KBaSeCl [R3m, rhombohedral] / vdW-DF-cx / calculated density: 3.52 g/cm^3 / E_compound − E_competing phases: 82 meV per atom
Pb2TaMoO6 [C2/m, monoclinic] / r2SCAN+U / largest atomic magnetic moment: 1.71 Bohr magnetons / saturation magnetic polarisation J_s: 0.00 T / energy change from FM to the most stable non-FM ordering: -28.8 meV per magnetic atom
ordered Ge0.5Si0.5C [P-4m2, tetragonal], +1% biaxial strain in the (100) plane / PBEsol / VRH shear modulus G: 164.2 GPa / Young's modulus (Voigt–Reuss–Hill average): 382.5 GPa / strain energy: 3.282 meV per atom / average in-plane stress (σ_xx + σ_yy)/2 (tensile > 0): 4.928 GPa / ν (Hill average): 0.165
ordered Sc0.5Al0.5N [P3m1, trigonal] / PBEsol / average volume per atom: 12 Å³ per atom
ordered Ga0.5Al0.5P [P3m1, trigonal], at 2 GPa / PET-OMAD-S+D3(BJ) (machine-learned potential) / lattice thermal conductivity at 300 K, averaged over x, y and z: 45.85 W m⁻¹ K⁻¹ / lattice thermal conductivity κ_⊥ (normal to c) at 300 K: 49.74 W m⁻¹ K⁻¹ / c-axis lattice thermal conductivity at 300 K: 38.05 W m⁻¹ K⁻¹ / average κ_L at 300 K (isotopically pure): 47.07 W m⁻¹ K⁻¹
NiNb2Se6 [P-3m1, trigonal] / r2SCAN+rVV10 (remark: the magnetic order is undecided) / magnetization M: 0.2 μB per atom
orthorhombic MnNiGe / r²SCAN / calculated density: 7.83 g/cm^3 / cohesive energy of the solid: 4.24 eV per atom / DOS(E_F): 0.45 per eV per atom
CaGa2O4 [P21/m, monoclinic] / r²SCAN / calculated density: 4.92 g/cm^3 / cohesive energy of the solid: 5.17 eV per atom
CsPbBr2Cl [P4/mmm, tetragonal], +2% biaxial strain in the (110) plane, other dimensions held / HSE06 / calculated band gap E_g: 2.1 eV [experiment: unstrained CsPbBr2Cl (phase not stated): band gap = 2.57 eV (polycrystal)]
ZrPtGe [F-43m, cubic], -3% uniaxial strain along [110] / PBEsol / calculated E_g^dir: 1.612 eV
Li3Fe2O5 [C2/m] / r2SCAN+U / largest atomic magnetic moment: 3.66 Bohr magnetons / saturation magnetic polarisation J_s: 0.00 T / energy change from FM to the most stable non-FM ordering: -96 meV per magnetic atom
Ni2RhSb [P4/mmm, tetragonal] / PBE / average volume per atom: 14 Å³ per atom
TlBa2NbO6 [I4/m, tetragonal] / r²SCAN / heat of formation: -2.6 eV per atom
CsCrZrF7 [Amm2, orthorhombic] / r2SCAN+U / average volume per atom: 16 Å³ per atom
La2CoMnO6 [P21/c] / PBE / average volume per atom: 12 Å³ per atom
La3Cu2Si4 [P-62m, hexagonal] / r2SCAN+rVV10 / calculated density: 5.69 g/cm^3 / cohesive energy of the solid: 5.25 eV per atom / DOS(E_F): 0.35 per eV per atom
Re2Sb4O13 [P-1, triclinic] / r2SCAN+rVV10 / calculated density: 6.00 g/cm^3 / E_compound − E_competing phases: 41 meV per atom / cohesive energy of the solid: 4.97 eV per atom
ordered In0.5Ga0.5Se [Cm, monoclinic], freestanding sheet, 2 layers / PBEsol+D3 / cleaving energy: 0.6 J/m2
B2 ScZn [Pm-3m] / r²SCAN / majority-minus-minority spin polarisation of the current: 0.0 % / lowest intraband plasma frequency over all polarization directions: 4.78 eV / plasma frequency maximized over polarization directions: 4.78 eV / product of bulk resistivity and electron mean free path: 10.7 10⁻¹⁶ Ω m² / resistivity–mean free path product along the most favorable axis: 10.7 10⁻¹⁶ Ω m² / resistivity × electron MFP, worst axis: 10.7 10⁻¹⁶ Ω m²
Rb2MnVO4 [I-4, tetragonal] / r²SCAN / calculated density: 4.15 g/cm^3 / cohesive energy of the solid: 4.77 eV per atom
tavorite Fe(SO4)F [C2/c, monoclinic] / r2SCAN+U+rVV10 / largest atomic magnetic moment: 4.03 Bohr magnetons / saturation magnetic polarisation J_s: 0.00 T / energy change from FM to the most stable non-FM ordering: -57.1 meV per magnetic atom [experiment: ordered moment = 4.32 μB (for Fe, 2 K, neutron powder diffraction)]
GaAl5Sb6 [Pm, monoclinic], neutral V_Sb (site 3 of 6), 24-atom cell / mBJ / calculated gap between the highest occupied and lowest unoccupied levels: 0.000 eV
RbFeMo2O8 [P-3, trigonal] / r²SCAN / magnetization M: 0.0 μB per atom
Sr3Fe2RhO9 [P4/mmm, tetragonal] / r²SCAN / calculated density: 5.93 g/cm^3 / E_compound − E_competing phases: 19 meV per atom / cohesive energy of the solid: 5.17 eV per atom / DOS(E_F): 0.18 per eV per atom